First-principles data

Rb2Te2 (Pbam)
functional: r2SCAN+rVV10
electron effective mass: 1.20 electron masses

F-43m GaAs(110) on R-3m KLaS2(10-14)
functional: r2SCAN+rVV10 with HSE06 band edges
valence offset (film less substrate): 1.67 eV
conduction offset (film less substrate): -0.47 eV

La2ZnVO6 (P21/c)
functional: r2SCAN+U
elastic constant (C44): 81.0 GPa
elastic constant (C55): 77.7 GPa
elastic constant (C66): 58.2 GPa
elastic constant (C15): -9.0 GPa
elastic constant (C25): 0.5 GPa
elastic constant (C35): -2.0 GPa

Cs3LiP2O7 (C2221)
functional: r2SCAN shifted to the HSE06 gap
onset of direct absorption at 1 per μm: 7.17 eV
calculated onset above band gap: 0.69 eV
onset of direct absorption at 10 per μm: 8.07 eV
direct absorption at 589 nm: 0.00 per μm
efficiency of an ideal solar cell 0.5 μm thick by direct absorption: 0.0 %

NaUO4 (R-3m), (0001)-plane biaxial strain: +3.6%
functional: OFR2
volume: 13.6 Å³ per atom
expt.: unstrained NaUO4 (R-3m): volume = 13.28 Å³/atom (diffraction)

CaZnO2 (R-3m)
functional: SevenNet-l3i5 (machine-learned potential)
lowest optical phonon at the zone centre (negative if imaginary): 124.2 cm⁻¹

Y3BiO7 (P-1), holes
functional: r2SCAN with spin–orbit coupling
Seebeck coefficient at 900 K (doping 1e+18 per cm³): 803 μV/K
Seebeck coefficient at 900 K (doping 1e+19 per cm³): 605 μV/K
Seebeck coefficient at 900 K (doping 1e+20 per cm³): 407 μV/K
Seebeck coefficient at 900 K (doping 1e+21 per cm³): 210 μV/K

double perovskite LiBa2IO6
functional: r²SCAN
mean Bader charge (Li): 0.93 e
mean Bader charge (Ba): 1.62 e
mean Bader charge (I): 3.59 e
mean Bader charge (O): -1.29 e

LaRh2Si2 (P4/nmm)
functional: r²SCAN
colour CIELAB (L*): 73
colour CIELAB (a*): 6
colour CIELAB (b*): 3
colour CIELAB (C*): 6

ordered Ba2Sn0.5Ge0.5 (C2/c)
functional: r²SCAN
calculated band gap: 0.00 eV

monoclinic aluminium niobate
functional: r²SCAN
volume: 11.8 Å³ per atom

ordered Hg0.5Zn0.5S (Cm), 300 K
functional: r²SCAN
lattice thermal conductivity within one 100 nm grain (a): 0.77 W/(m K)
lattice thermal conductivity within one 100 nm grain (b): 1.6 W/(m K)
lattice thermal conductivity within one 100 nm grain (c): 0.67 W/(m K)

a-Nb0.8Ho0.2O2.3/gallium nitride interface
functional: r2SCAN with hybrid band edges
remark: a learned potential made the glass; 4f levels left out
hole barrier: 1.103 eV

KPuP2S7 (P21/c)
functional: r²SCAN
field gradient Vzz (K): 0.31 ×10²¹ V/m²
field gradient's asymmetry (K): 0.55
quadrupole coupling size (K): 0.453 MHz
highest NQR line (K): 0.238 MHz

elpasolite Cs2KEuF6
functional: r²SCAN
energy above hull: 0.0 meV/atom
cohesive energy: 4.35 eV/atom
density: 4.38 g/cm³

Cu2InBSe4 (I-4)
functional: r²SCAN
electron effective mass: 0.11 electron masses

melt-quenched amorphous Al0.4286O0.4286N0.1429, H_O center, avg. over sites
functional: HSE
remark: this method missed its lab check in oxides; a learned potential made the glass; only 1 of 6 sites gave a value
vertical level above valence band (charge -1 to 0): 1.50 eV
vertical level below conduction band (charge -1 to 0): 3.17 eV

ordered BaTe0.75S0.25 (Pmmm)
functional: r2SCAN+rVV10
electron effective mass: 0.43 electron masses

Cs2Te3 (Cmc21)
functional: SCAN
electron effective mass: 0.42 electron masses

aluminium phosphide (AlP) (P42/mnm), 300 K
functional: r²SCAN
frequency below which heat is carried in 100 nm grains (50%): 131 cm-1
frequency below which heat is carried in 100 nm grains (90%): 277 cm-1

CdSb-type zinc monoarsenide
functional: HSE06 with spin–orbit coupling
undoped conductivity over relaxation time (a, 600 K): 0.0015 ×10¹⁸ per Ω m s
undoped conductivity over relaxation time (a, 900 K): 0.048 ×10¹⁸ per Ω m s
undoped conductivity over relaxation time (b, 600 K): 0.0012 ×10¹⁸ per Ω m s
undoped conductivity over relaxation time (b, 900 K): 0.039 ×10¹⁸ per Ω m s
undoped conductivity over relaxation time (c, 600 K): 0.0016 ×10¹⁸ per Ω m s
undoped conductivity over relaxation time (c, 900 K): 0.051 ×10¹⁸ per Ω m s

Cs2AgF4 (Cmce)
functional: r2SCAN shifted to the HSE06 gap
calculated onset above band gap: 0.46 eV
onset of direct absorption at 10 per μm: 2.88 eV
direct absorption at 589 nm: 0.00 per μm
efficiency of an ideal solar cell 0.5 μm thick by direct absorption: 5.0 %

Hg3Te2Br2 (I213)
functional: HSE
electronic permittivity: 6.42
refractive index: 2.53
birefringence: 0.000
reflectance below the gap: 0.188
electronic polarisability: 33.7 Å³ per formula unit

CaMgTaN3 (P21/m)
functional: r²SCAN
electron density of states mass: 0.79 m_e
effective density of conduction states at 300 K: 1.8e+19 per cm³
distance to the next conduction band: 0.94 eV
hole mass: 0.95 m_e
hole density of states mass: 1.8 m_e
effective density of valence states at 300 K: 6e+19 per cm³